Computed values

Compound & Symmetry & Case & Method & Result & observed \\
\hline
CsBaAs & No. 129 & - & DFT-PBE & D$_{calc}$ 4.09 g/cc; energy relative to the most stable decomposition products -21 meV atom⁻¹; atomization energy per atom 2.62 eV atom⁻¹ & - \\
K$_7$Au$_6$ & No. 139 & - & DFT-PBE & D$_{calc}$ 5.28 g/cc; energy relative to the most stable decomposition products 22 meV atom⁻¹; atomization energy per atom 2.14 eV atom⁻¹; electronic density of states at the Fermi level N(E$_F$) 0.19 per eV per atom & - \\
K$_4$La$_7$Cl$_{25}$ & No. 11 & - & DFT-r2SCAN & D$_{calc}$ 3.46 g/cc; energy relative to the most stable decomposition products 2 meV atom⁻¹; atomization energy per atom 4.45 eV atom⁻¹ & - \\
Zr2Ni3Pt3 & P-6m2 & - & DFT-r2SCAN & D$_{calc}$ 13.25 g/cc; energy relative to the most stable decomposition products 36 meV atom⁻¹; atomization energy per atom 6.07 eV atom⁻¹; electronic density of states at the Fermi level N(E$_F$) 0.19 per eV per atom & - \\
MgMn3S4 & Pm-3m & - & DFT-r2SCAN & D$_{calc}$ 3.80 g/cc; energy relative to the most stable decomposition products 34 meV atom⁻¹; atomization energy per atom 4.13 eV atom⁻¹ & - \\
Ni$_3$Pb$_2$S$_2$ & No. 166 & - & DFT-r2SCAN & D$_{calc}$ 8.73 g/cc; energy relative to the most stable decomposition products 4 meV atom⁻¹; atomization energy per atom 4.02 eV atom⁻¹; electronic density of states at the Fermi level N(E$_F$) 0.46 per eV per atom & density 8.86 g/cm³ (rhombohedral (shandite), mineral, calculated from X-ray cell) \\
Ba$_2$Bi$_2$MnO$_6$ & No. 44 & - & DFT-r2SCAN & D$_{calc}$ 7.34 g/cc; energy relative to the most stable decomposition products 141 meV atom⁻¹; atomization energy per atom 4.64 eV atom⁻¹; electronic density of states at the Fermi level N(E$_F$) 0.11 per eV per atom & - \\
ScRe & No. 221 & - & DFT-PBE & D$_{calc}$ 11.14 g/cc; atomization energy per atom 5.77 eV atom⁻¹; electronic density of states at the Fermi level N(E$_F$) 1.64 per eV per atom & - \\
YScO3 & R-3 & - & DFT-PBE & D$_{calc}$ 4.56 g/cc; energy relative to the most stable decomposition products 62 meV atom⁻¹; atomization energy per atom 7.04 eV atom⁻¹ & YScO3 (perovskite, Pnma): density 4.931 g/cm³ (from unit-cell volume) \\
FeTa3O2 & Cmcm & no spin & DFT-PBE & D$_{calc}$ 14.12 g/cc; atomization energy per atom 6.85 eV atom⁻¹; electronic density of states at the Fermi level N(E$_F$) 0.60 per eV per atom & - \\
KH$_4$ClF$_4$ & No. 146 & - & r2SCAN+rVV10 & D$_{calc}$ 1.73 g/cc; atomization energy per atom 3.28 eV atom⁻¹ & - \\
Li3FeF6 & R-3 & - & r2SCAN+U & D$_{calc}$ 3.05 g/cc; energy relative to the most stable decomposition products 18 meV atom⁻¹ & - \\
Y$_2$NiN$_2$ & No. 139 & - & DFT-r2SCAN & D$_{calc}$ 6.16 g/cc; energy relative to the most stable decomposition products 92 meV atom⁻¹; atomization energy per atom 5.97 eV atom⁻¹; electronic density of states at the Fermi level N(E$_F$) 0.13 per eV per atom & - \\
Na2MgSnTe4 & I-4 & - & r2SCAN+rVV10 & D$_{calc}$ 4.03 g/cc; atomization energy per atom 2.93 eV atom⁻¹ & - \\
CsGaO$_2$ & No. 15 & - & DFT-r2SCAN & D$_{calc}$ 4.51 g/cc; energy relative to the most stable decomposition products 89 meV atom⁻¹; atomization energy per atom 4.21 eV atom⁻¹ & - \\
Na2Co3S6 & P-31m & - & DFT-r2SCAN & D$_{calc}$ 3.63 g/cc; energy relative to the most stable decomposition products 24 meV atom⁻¹; atomization energy per atom 3.81 eV atom⁻¹; electronic density of states at the Fermi level N(E$_F$) 0.72 per eV per atom & - \\
Co$_2$IO$_6$ & No. 163 & - & DFT-r2SCAN & D$_{calc}$ 6.08 g/cc; energy relative to the most stable decomposition products 36 meV atom⁻¹; atomization energy per atom 3.88 eV atom⁻¹ & - \\
Na$_2$PtH$_6$ & No. 225 & - & DFT-r2SCAN & D$_{calc}$ 4.28 g/cc; energy relative to the most stable decomposition products -87 meV atom⁻¹; atomization energy per atom 2.86 eV atom⁻¹ & - \\
CsNbTe$_3$ & No. 194 & - & r2SCAN+rVV10 & D$_{calc}$ 5.69 g/cc; energy relative to the most stable decomposition products 4 meV atom⁻¹; atomization energy per atom 3.78 eV atom⁻¹; electronic density of states at the Fermi level N(E$_F$) 0.43 per eV per atom & - \\
PtGaAl & No. 35 & - & DFT-r2SCAN & D$_{calc}$ 9.54 g/cc; energy relative to the most stable decomposition products 44 meV atom⁻¹; atomization energy per atom 4.80 eV atom⁻¹; electronic density of states at the Fermi level N(E$_F$) 0.35 per eV per atom & - \\
BaMg2PbSn & P4/nmm & - & r2SCAN+rVV10 & D$_{calc}$ 5.79 g/cc; energy relative to the most stable decomposition products 24 meV atom⁻¹; atomization energy per atom 3.02 eV atom⁻¹; electronic density of states at the Fermi level N(E$_F$) 0.22 per eV per atom & - \\
Rb$_3$Pu$_4$O$_{13}$ & No. 139 & - & DFT-r2SCAN & D$_{calc}$ 7.64 g/cc; energy relative to the most stable decomposition products 162 meV atom⁻¹; atomization energy per atom 5.14 eV atom⁻¹ & - \\
LiLu$_2$CuTe$_4$ & No. 156 & - & r2SCAN+rVV10 & D$_{calc}$ 7.14 g/cc; energy relative to the most stable decomposition products 26 meV atom⁻¹; atomization energy per atom 4.32 eV atom⁻¹ & - \\
NiCuAu2 & Fm-3m & - & DFT-r2SCAN & D$_{calc}$ 15.10 g/cc; atomization energy per atom 3.81 eV atom⁻¹; electronic density of states at the Fermi level N(E$_F$) 0.461 per eV per atom & - \\
Ca(OH)$_2$·H$_2$O & No. 11 & - & r2SCAN+rVV10 & D$_{calc}$ 2.05 g/cc; energy relative to the most stable decomposition products 1 meV atom⁻¹; atomization energy per atom 4.19 eV atom⁻¹ & - \\
TiNbB$_4$ & No. 71 & - & DFT-r2SCAN & D$_{calc}$ 5.73 g/cc; energy relative to the most stable decomposition products -4 meV atom⁻¹; atomization energy per atom 6.93 eV atom⁻¹; electronic density of states at the Fermi level N(E$_F$) 0.24 per eV per atom & - \\
Li2IBr & R-3m & - & r2SCAN+rVV10 & D$_{calc}$ 3.91 g/cc; energy relative to the most stable decomposition products 20 meV atom⁻¹; atomization energy per atom 3.07 eV atom⁻¹ & - \\
RuBe$_{12}$ & No. 139 & - & DFT-PBE & D$_{calc}$ 3.25 g/cc; energy relative to the most stable decomposition products -1 meV atom⁻¹; atomization energy per atom 4.10 eV atom⁻¹; electronic density of states at the Fermi level N(E$_F$) 0.21 per eV per atom & - \\
CrRh$_2$VO$_6$ & No. 146 & - & DFT-r2SCAN & D$_{calc}$ 6.59 g/cc; energy relative to the most stable decomposition products 75 meV atom⁻¹; atomization energy per atom 5.33 eV atom⁻¹ & - \\
YRu$_2$Si$_2$ & No. 139 & - & DFT-PBEsol & D$_{calc}$ 7.090 g/cc; average distance from each atom to its closest neighbor 2.515 Å; unit-cell edge length a 4.138 Å; lattice constant c 9.499 Å; average distance from the Si site to its 5 nearest neighbors 2.384 Å & a = 4.158, c = 9.546 Å (ThCr2Si2-type body-centered tetragonal, quoted experimental structure) \\
CaPtBe$_2$ & No. 166 & - & DFT-r2SCAN & D$_{calc}$ 6.77 g/cc; energy relative to the most stable decomposition products 97 meV atom⁻¹; atomization energy per atom 4.38 eV atom⁻¹; electronic density of states at the Fermi level N(E$_F$) 0.22 per eV per atom & - \\
ScAl$_3$C$_3$ & No. 194 & - & DFT-PBE & D$_{calc}$ 3.28 g/cc; energy relative to the most stable decomposition products -88 meV atom⁻¹; atomization energy per atom 5.78 eV atom⁻¹; electronic density of states at the Fermi level N(E$_F$) 0.01 per eV per atom & - \\